DFT results

Q: What does PET-OMat-S (machine-learned potential) give for C3TaV2 (P4/nmm)?
A: The elastic constant C44 is 158.9 GPa, the Poisson's ratio (Hill average) is 0.229, the longitudinal speed of sound in a polycrystal is 7.729 km/s, the transverse speed of sound in a polycrystal is 4.585 km/s and the elastic Debye temperature is 704.0 K.

Task: estimate the r2SCAN result for FeGa2Mg6 (P-62m).
Answer: mean Bader charge (Mg) 1.41 e, mean Bader charge (Fe) -3.59 e and mean Bader charge (Ga) -2.45 e

Task: estimate the r2SCAN+rVV10 result for C14H17N3O3 (P-1).
Answer: mean Bader charge (C) 0.15 e, mean Bader charge (H) 0.07 e, mean Bader charge (O) -0.72 e and mean Bader charge (N) -0.39 e

Q: What does r2SCAN give for Rh7Ru (Fm-3m)?
A: The phonon-limited resistivity at 300 K along the best direction in r2SCAN, with any correction for spin-orbit coupling is 7.17 μΩ cm.

Q: What does r2SCAN give for the Cu2S7Th3(0001) surface (P6_3) (remark: may be polar)?
A: The surface energy is 0.7 J/m2.

Q: What does HSE06+D3 give for Bi2Se6Sr3 (R-3m)?
A: The volume is 30 Å³/atom.

Task: estimate the r2SCAN+rVV10 result for Ba3InS6Y (R-3c) (evaluated at temperature T = 300 K).
Answer: frequency below which heat is carried (50%) 36 cm-1 and frequency below which heat is carried (90%) 138 cm-1

Task: estimate the r2SCAN+rVV10 result for the (100) surface of Cd(OH)F (Pnma).
Answer: surface semilocal ionisation energy 6.94 eV and surface semilocal electron affinity 4.46 eV

Task: estimate the r2SCAN result for Bi2Ge3O9 (P6_3/m) ((0001) in-plane biaxial strain of +0.5%).
Answer: energy relative to the unstrained cell 0.120 meV/atom and mean in-plane stress, positive in tension 0.528 GPa

Measurements on BiFeO3 (R3c) find a volume of 12.40 Å³/atom (10 K, diffraction).
Task: estimate the PBEsol result for cubic BiFeO3 (remark: not the ground state).
Answer: volume 12 Å³/atom

Task: estimate the HSE06 result for Al3CoNi2Ru2 (R3m).
Answer: calculated band gap 0.0 eV

Task: estimate the r2SCAN+rVV10 with HSE06 band edges result for Br_{Se} in B2BaSe4 (Cc) (4a position (0.1, 0.22, 0.53), optimal growth conditions for forming this defect).
Answer: formation energy with Fermi level at valence band top (charge +1) 0.13 eV, formation energy with Fermi level at valence band top (charge 0) 2.29 eV and formation energy with Fermi level at valence band top (charge -1) 5.05 eV

Task: estimate the r2SCAN result for Ni3Sn4U3 (I-43d).
Answer: absorption of a small sphere in water (400 to 700 nm) 14 μm²/μm³ and absorption of a small sphere in water (700 to 1350 nm) 5.0 μm²/μm³

Q: What does r2SCAN give for α-B2Mg4O25S6?
A: The energy above hull is 0.0 meV/atom, the cohesive energy is 4.93 eV/atom and the density is 2.82 g/cm³.

Task: estimate the r2SCAN with HSE06 band edges result for O_{i} in M'-type LuO4Ta.
Answer: unpaired electrons (charge +2) 0.00, unpaired electrons (charge +1) 1, unpaired electrons (charge 0) 0.00 and unpaired electrons (charge -2) 0.00

In experiments on La2Se3 (cubic, I-43d), the density is 6.15 g/cm³ (theoretical density).
Task: estimate the r2SCAN+rVV10 result for La2Se3 (Pnma).
Answer: shear modulus 33.1 GPa, Young's modulus 85.1 GPa, Poisson ratio 0.28, density 6.10 g/cm³, hydrostatic bulk modulus 64.8 GPa and universal anisotropy index 0.24